Computed values

## ilmenite-type magnesium metagermanate (MgGeO3)
PET-OMAD-S (machine-learned potential) results
coefficient of linear expansion at room temperature averaged over the three principal axes: 7.323 ppm/°C
α⊥c(300 K): 7.522 ppm/°C
linear thermal expansion coefficient parallel to the c axis at room temperature: 6.927 ppm/°C
macroscopic Grüneisen parameter at room temperature: 1.231
Cp at room temperature: 90.75 J/(mol K)
entropy at 298.15 K: 72.25 J/(mol K)
expt.: linear thermal expansion coefficient 7.77 10⁻⁶/K (333 K, X-ray powder diffraction), linear thermal expansion coefficient 6.84 10⁻⁶/K (in the basal plane, 315 K, X-ray powder diffraction); MgGeO3 (phase not stated): standard entropy 70.5 J/(mol K) (298 K)

## SiO₂/Ta₂O₅-doped ZrO₂ glass (6.3 mol% SiO₂ and 4.7 mol% Ta₂O₅)
r2SCAN+rVV10 results
remark: a learned potential made the glass
vibrational entropy at room temperature: 2.21 k_B per atom
E_ZPE: 70.8 meV per atom

## Sr3Cu4Ag2 [C2/m]
DFT-r2SCAN results
E_above_hull: 58 meV per atom
crystal binding energy relative to isolated atoms: 3.07 eV per atom
Fermi-level density of states: 0.36 per eV per atom
bare electronic specific heat coefficient γ: 7.56 mJ/(mol K²)
crystallographic density Dx: 5.72 g cm⁻³

## Ca₂Sn₃ [#127]
DFT-r2SCAN results
E_above_hull: 53 meV per atom
crystal binding energy relative to isolated atoms: 3.37 eV per atom
Fermi-level density of states: 0.42 per eV per atom
bare electronic specific heat coefficient γ: 4.95 mJ/(mol K²)
crystallographic density Dx: 4.96 g cm⁻³
energy of formation including the spin-orbit interaction: -0.577 eV per atom